Compound	Space group	System	Functional	Result	measured
rocksalt barium oxide	-	-	PBEsol	lattice constant a 5.490 Å	a = 5.496 Å (rocksalt)
rubidium tetrafluoroaluminate	P4/mmm, #123	-	HSE06	lattice constant a 3.672 Å; c-axis lattice parameter 6.349 Å; crystal density 3.655 g/cm3; average nearest-neighbor distance 1.986 Å	a = 3.615 Å (KAlF4 type)
L12 LuPt3	Pm-3m	-	PBE	lattice constant a 4.084 Å	a = 4.027 Å (X-ray powder diffraction)
BeCu2BrCl3	Cm	-2.4% biaxial strain in the (010) plane	HSE06	lattice constant a 7.652 Å; cell length b 8.162 Å; c-axis lattice parameter 6.063 Å; crystal density 3.560 g/cm3; average nearest-neighbor distance 2.135 Å; min. Be–1NN distance 2.014 Å	-
AgInMnZn	P4mm, #99	uniaxial strain ∥ [110]: -1.5%	r2SCAN	lattice constant a 3.072 Å; c-axis lattice parameter 7.127 Å; crystal density 8.466 g/cm3; average nearest-neighbor distance 2.711 Å; min. Ag–1NN distance 2.715 Å; longest center-to-vertex distance in the Ag coordination polyhedron 3.147 Å	-
C₂₂H₁₂S₂	P2₁, #4	P = 4 GPa	r²SCAN+D3(BJ)	lattice constant a 5.860 Å; cell length b 6.739 Å; c-axis lattice parameter 15.72 Å; crystal density 1.823 g/cm3; average nearest-neighbor distance 1.201 Å; min. C–1NN distance 1.078 Å	C22H12S2 (P21): a = 6.187, b = 7.662, c = 16.21 Å (single crystal, 293 K, single-crystal X-ray diffraction, on the paper's own axes)
Ba2TiO4	P21/c	-	PBE	lattice constant a 6.209 Å; cell length b 7.728 Å; c-axis lattice parameter 11.962 Å; β angle 117.47 degrees	-
Hf₃S₂Se₈Ta₂	P1, #1	-	r²SCAN+D3(BJ)	lattice constant a 3.608 Å; cell length b 8.855 Å; c-axis lattice parameter 11.34 Å	-